Calculated properties

formula & space group & system & measured & method & remark & result \\
\hline
triclinic Sr$_2$Cu(SeO$_3$)$_3$ & #2 & - & - & r2SCAN & - & G 25.4 GPa; Young modulus 64.8 GPa; Poisson's ratio ν 0.28; ρ$_{calc}$ 4.59 g/cm3; bulk modulus (K) 47.6 GPa; Ranganathan–Ostoja-Starzewski anisotropy index 0.52 \\
orthorhombic ScHf$_2$Ni$_4$Ge$_2$Si$_2$ & #71 & - & - & r2SCAN & - & N(E$_F$) 0.57 per eV per atom \\
monoclinic FeNi & #8 & - & FeNi (Fm-3m): saturation magnetisation = 1.6 T (300 K, saturation flux density, quasi-static) & r2SCAN & - & J$_s$ 1.85 T; spin polarization at the Fermi level -63 % \\
cubic Ba$_3$Ni$_4$Ga$_4$ & #217 & - & - & r2SCAN & - & CIELAB lightness 79; colour parameter a* -2; CIELAB b* 6; CIELAB chroma 6 \\
hexagonal HfN (hafnium(III) nitride) & #194 & - & - & r2SCAN+rVV10 & - & near-Fermi-level density of states (DOS, window half-width ≈ 0.2 eV) 0.250 states/eV per atom \\
CoNiSi2 & P21 & +3.6% biaxial strain in the (010) plane, other dimensions held & - & r2SCAN & - & average nearest-neighbor distance ⟨d$_{NN}$⟩ 2.343 Å; minimum first-shell distance around Ni 2.358 Å; d$_{max}$ from Ni to its first coordination shell 2.832 Å \\
hexagonal CaIrO$_3$ (calcium iridate) & #182 & +0.5% biaxial strain in the (0001) plane & unstrained CaIrO3 (Cmcm): volume = 11.31 Å³/atom (293 K, diffraction) & r2SCAN+SOC & - & average volume per atom 14 Å3/atom \\
cubic CuBe & #198 & - & - & PBEsol with the coupling to phonons & - & γ 2.37 mJ/(mol K²) \\
LaY2Mg9 & R-3m & - & - & r2SCAN & - & electric field gradient V$_{zz}$ at La -3.31 ×10²¹ V/m²; La-site field-gradient asymmetry parameter 0.00; magnitude of the La quadrupole coupling constant 16.5 MHz; max. NQR freq. (La) 3.54 MHz \\
tetragonal Rb$_2$ZnF$_4$ (rubidium tetrafluorozincate) & #139 & on the lattice of Rb2CdF4 & - & HSEsol & - & computed E$_g$ 6.2 eV \\
monoclinic Ni$_2$Cu$_3$Ag$_3$Al$_2$ & #6 & - & - & MS-B86bl & doubtful: it includes the strain energy of another functional's geometry & ΔE$_{mix}$ vs. R3m NiCu$_3$Al and R3m NiAg$_3$Al 27.32 meV per atom \\
tetragonal ZrTiRu$_4$Ge$_2$ & #123 & temperature: 300 & - & r2SCAN & - & r2SCAN Boltzmann-transport lattice thermal conductivity κ$_l$ along the best-conducting direction at 300 K 17.50 W/m-K; lattice contribution to the thermal conductivity at 300 K (directional average, single isotope per element, r2SCAN + BTE) 20.85 W/m-K; fractional four-phonon contribution to the inverse lifetime of heat-carrying phonons at 300 K from Boltzmann transport theory at the r2SCAN level 9.0 %; MFP below which phonons contribute 50% of κ$_{lat}$ at 300 K (r²SCAN, BTE) 26.5 nm; lattice thermal conductivity along the a axis at 300 K from the Boltzmann transport equation with r2SCAN 17.50 W/m-K; component of the lattice thermal conductivity tensor along b at 300 K (DFT-r2SCAN, BTE) 17.50 W/m-K \\
rhombohedral MnZr$_3$Se$_6$ & #148 & - & - & r2SCAN & - & distance between the nearest manganese and selenium atoms 2.67 Å; distance between the nearest zirconium and selenium atoms 2.71 Å \\
Hf$_2$Cu/diamond(110) contact & - & - & - & r2SCAN & - & interface energy per unit area 2.87 J/m^2 \\
monoclinic C$_8$H$_{14}$O$_6$ & #4 & - & - & r2SCAN+rVV10 & - & CBM effective mass 31.00 m_0 \\
orthorhombic Ta$_6$V$_5$Ru & #71 & - & - & r2SCAN & - & compression modulus 185 GPa \\